Computed values

According to r2SCAN, Ni2IrPd (space group Pmmm) has a theoretical band-gap energy of 0.00 eV. According to HSE06, KCu2TcBr8 (space group P-1, triclinic) has a theoretical band-gap energy of 0.88 eV. In experiments on Mo0.5W0.5Se2 (monolayer, P63/mmc), the optical gap is 1.57 eV (monolayer, 300 K, photoluminescence). According to HSE06, a random alloy of Mo0.5W0.5Se2 (space group P63/mmc) has a theoretical band-gap energy of 1.44 eV. At the PBE0 level, InAl3P2As2 (space group Amm2) shows a theoretical band-gap energy of 2.46 eV. According to DD-RSH-CAM, SnC (space group P4_2/mnm, tetragonal) has a theoretical band-gap energy of 1.63 eV. According to HSE03+SOC, the (101) surface of Mg3Au2In (space group P4/mmm) (12.5 Å film) has a theoretical band-gap energy of 0.00 eV. At the HSE03 level, HfZrAg (space group P4/nmm) shows a theoretical band-gap energy of 0.00 eV. According to HSE06, TbMnO4 (space group I4_1/amd, tetragonal) (remark: 4f levels left out) has a theoretical band-gap energy of 3.13 eV. According to HSE06, Mg2Al2Se5 (space group P-3m1) has a theoretical band-gap energy of 2.07 eV. When unstrained Sr2Ta2O7 (Cmcm) is measured, the band gap is 4.6 eV (powder). At the HSE06 level, Sr2Ta2O7 (space group Cmc2_1, orthorhombic) (uniaxially strained by -0.75% along [010]) shows a theoretical band-gap energy of 4.43 eV. At the optB88-vdW level, Ba3MgTa2O9 (space group P-3m1, trigonal) shows a theoretical band-gap energy of 3.38 eV. When unstrained As2Te3 (C2/m) is measured, the band gap is 0.43 eV. According to HSE06+D3(BJ), α-As2Te3 (space group C2/m) (+3% uniaxial strain along [001], other dimensions held) has a theoretical band-gap energy of 0.75 eV. According to LDA (VWN), SrSn4Se5 (space group Immm, orthorhombic) (uniaxially strained by -3% along [010]) (remark: doubtful: the gap is so narrow that the bands may be crossed or inverted) has a theoretical band-gap energy of 0.09 eV. According to HSE06, ScAgGe (space group Pnma) has a theoretical band-gap energy of 0.00 eV. At the B3LYP level, Al6PAs2Sb3 (space group Cm, monoclinic) shows a theoretical band-gap energy of 1.83 eV. At the HSE06 level, Mn3AlTe6 (space group Pm, monoclinic) (under 1.5 GPa) shows a theoretical band-gap energy of 0.00 eV.